First-principles data

## C5H4CuN3O (#62)
r2SCAN+rVV10 results
average QTAIM atomic volume of Cu: 12.3 Å³
average QTAIM atomic volume of C: 9.2 Å³
average QTAIM atomic volume of O: 19.8 Å³
average QTAIM atomic volume of N: 13.6 Å³
average QTAIM atomic volume of H: 5.8 Å³

## Ga3AgCa3 (#12)
r2SCAN meta-GGA results
46 component of the elastic stiffness tensor in Voigt notation: 2.1 GPa

## AgCu8Mg3 (#156)
r2SCAN meta-GGA results
Cu 3d projected DOS at the Fermi level (states/eV per Cu atom): 0.093
Ag 4d projected DOS at the Fermi level (states/eV per Ag atom): 0.037

## Y4PS3 (#139)
r2SCAN meta-GGA results
remark: metallic, and in good metals electrons carry most of the heat
B/G: 1.68
vl: 6.10 km/s
shear-wave speed cs: 3.51 km/s
Debye-averaged speed of sound: 3.90 km/s
characteristic Debye temperature Θ: 417 K
glass limit of κ_lat: 0.94 W/mK

## AmPa4O10 (#166)
r2SCAN meta-GGA results
ρλ along the worst axis: 361 ×10⁻¹⁶ Ω m²
transport spin polarisation: -29 %

## La2B4O9 (#2)
PBEsol ΔSCF, scaled to measurement results
est. first 4f-to-5d transition energy of Ce(III) in absorption: 4.08 eV

## amorphous Hf50Ti31Ta19 oxide
r2SCAN meta-GGA results
remark: a learned potential made the glass
εs: 23.8

## AuKCl4 (#14), mobile holes (h⁺)
r2SCAN + SOC results
remark: The undoped crystal's own electrons and holes change the coefficient by 10 μV/K or more up to 10¹⁸ per cm³ at 900 K, and the second set's often at heavier doping and lower temperature too. Those values hang on the gap, and on giving electrons and holes the same relaxation time. r2SCAN usually makes a gap too narrow. HSE06 gives these bands a gap of 2.59 eV; The holes are so heavy that they may hop rather than move in bands, which the calculation assumes
thermopower at room temperature for a doping level of 1e+18 cm⁻³: 671 μV/K
thermopower at room temperature for a doping level of 1e+19 cm⁻³: 473 μV/K
thermopower at room temperature for a doping level of 1e+20 cm⁻³: 276 μV/K
thermopower at room temperature for a doping level of 1e+21 cm⁻³: 85 μV/K

## BiCdSrF (#129)
r2SCAN shifted to the HSE06 gap + SOC results
theoretical offset of the absorption onset above the band gap: 0.15 eV
direct absorption onset at α = 10 μm⁻¹: 1.77 eV
optical absorption coefficient for vertical transitions at a wavelength of 589 nm: 22 per μm
photovoltaic efficiency limit of a 0.5 μm film from direct optical transitions: 11.8 %

## CrAlF6 (#148)
r2SCAN+U results
B/G: 0.77
vl: 5.75 km/s
shear-wave speed cs: 3.96 km/s
Debye-averaged speed of sound: 4.31 km/s
characteristic Debye temperature Θ: 573 K
glass limit of κ_lat: 1.5 W/mK

## YHoGeI2 (#156)
HSE06 hybrid DFT results
remark: 4f levels left out
theoretical minimum direct band gap: 0.96 eV

## ordered Cd0.25Zn0.75S0.75Se0.25 (#156)
GGA-PBEsol results
static dielectric constant ε0: 10